Within DFT-HSE06, La8Ga7CrO24 (P-1) is found to have a V/N of 11.8 A^3/atom.
Within DFT-PBEsol, Nb2ZnC (P63/mmc) (-1% biaxial strain in the (10-10) plane) is found to have a V/N of 14.0 A^3/atom.
Within r²SCAN+rVV10, LiCl (P63mc) is found to have a V/N of 20.1 A^3/atom. As measured, LiCl (Fm-3m) has a volume of 17.00 Å³/atom (diffraction).
β-cristobalite-type GeO2 (I-42d) (-1.2% uniaxial strain along [001]) was studied in PET-MAD-S 1.6+D3(BJ) (machine-learned potential), where its V/N equals 15.6 A^3/atom. As measured, unstrained GeO2 (P42/mnm) has a volume of 9.22 Å³/atom (diffraction).